crystal, symmetry, experiment, method, net magnetization [μB per atom]
MnScTiO5, P212121, -, r²SCAN+U, 0.00
Heusler SnTiCo₂, "Fm3̄m, No. 225", saturation moment per atom = 0.48 μB, GGA-PBEsol, 0.50